When Se3 Tl3 Yb1 (P2₁/m, #11) is calculated with r2SCAN+rVV10, the states at Fermi level with spin-orbit coupling is 0.49 per eV per atom.
When Dy3 F1 O12 Se4 (P6₃mc, #186) is calculated with r2SCAN, the electron density of states mass is 11 m_e, the effective density of conduction states at 300 K is 9.6e+20 per cm³, the distance to the next conduction band is 0.00 eV, the hole mass is 2.6 m_e, the hole density of states mass is 2.4 m_e and the effective density of valence states at 300 K is 9.5e+19 per cm³.
When substitutional Eu on the Ag site (Eu_Ag) in Ag2 Ga1 In1 Te4 (I4̄, #82) (Wyckoff position 2c at (0, 0.5, 0.25), growth conditions giving the defect its lowest formation energy) is calculated with r2SCAN+rVV10 with HSE06 band edges (remark: further charges may be stable), the formation energy with Fermi level at valence band top (charge +2) is 1.11 eV and the formation energy with Fermi level at valence band top (charge +1) is 0.80 eV.
We ran PBE on Heusler Mn2VAl (Fm-3m) and found that its lattice constant a is 5.813 Å. As measured, Mn2VAl (Fm-3m) has a = 5.897 Å.